Computed values

## Fe3Ti2Si (space group #164)
r²SCAN results
orientation-averaged linear thermal expansion coefficient α_L(300 K): 6.485 ×10⁻⁶ K⁻¹
Grüneisen parameter at 300 K: 1.509
Cp (300 K): 129.30 J/(mol K)

## hcp Re (space group P63/mmc)
r²SCAN results
orientation-averaged linear thermal expansion coefficient α_L(300 K): 5.844 ×10⁻⁶ K⁻¹
Grüneisen parameter at 300 K: 2.506
Cp (300 K): 24.89 J/(mol K)
298.15 K entropy: 37.27 J/(mol K)
observed: linear thermal expansion coefficient 6.6 10⁻⁶/K (hcp, average over directions), Grüneisen parameter 2.44, heat capacity 25.5 J/(mol K) (298.15 K, evaluated compilation), standard entropy 8.887 cal/(mol K) (hexagonal close-packed, 298.16 K)

## Heusler HfPd2Al (space group #225)
PET-OMAD-S (machine-learned potential) results
orientation-averaged linear thermal expansion coefficient α_L(300 K): 13.26 ×10⁻⁶ K⁻¹
Grüneisen parameter at 300 K: 2.543
Cp (300 K): 98.36 J/(mol K)
298.15 K entropy: 163.12 J/(mol K)
observed: linear thermal expansion coefficient 14 10⁻⁶/K (cubic Heusler, 293 to 723 K, high-temperature powder x-ray diffraction)

## ordered Ba0.5Sr0.5Si2 (space group #20)
r²SCAN results
orientation-averaged linear thermal expansion coefficient α_L(300 K): 11.22 ×10⁻⁶ K⁻¹
Grüneisen parameter at 300 K: 1.316
Cp (300 K): 69.03 J/(mol K)
298.15 K entropy: 93.06 J/(mol K)

## AlRhF6 (space group #148)
r²SCAN results
orientation-averaged linear thermal expansion coefficient α_L(300 K): 13.10 ×10⁻⁶ K⁻¹
CTE perpendicular to c at 300 K: 16.73 ×10⁻⁶ K⁻¹
c-axis coefficient of thermal expansion (CTE) at 300 K: 5.835 ×10⁻⁶ K⁻¹
Grüneisen parameter at 300 K: 0.720
Cp (300 K): 153.84 J/(mol K)
298.15 K entropy: 143.44 J/(mol K)

## antifluorite Na2Se
PET-OMAD-S (machine-learned potential) results
orientation-averaged linear thermal expansion coefficient α_L(300 K): 31.21 ×10⁻⁶ K⁻¹
Grüneisen parameter at 300 K: 1.449
Cp (300 K): 74.94 J/(mol K)
298.15 K entropy: 113.34 J/(mol K)

## NaCl-type ZrP
PBEsol results
orientation-averaged linear thermal expansion coefficient α_L(300 K): 8.496 ×10⁻⁶ K⁻¹
Grüneisen parameter at 300 K: 1.809
Cp (300 K): 45.52 J/(mol K)
298.15 K entropy: 53.16 J/(mol K)

## Ba2SrSeO6 (space group #225)
PBEsol results
orientation-averaged linear thermal expansion coefficient α_L(300 K): 11.81 ×10⁻⁶ K⁻¹
Grüneisen parameter at 300 K: 1.799
Cp (300 K): 204.8 J/(mol K)
298.15 K entropy: 249.1 J/(mol K)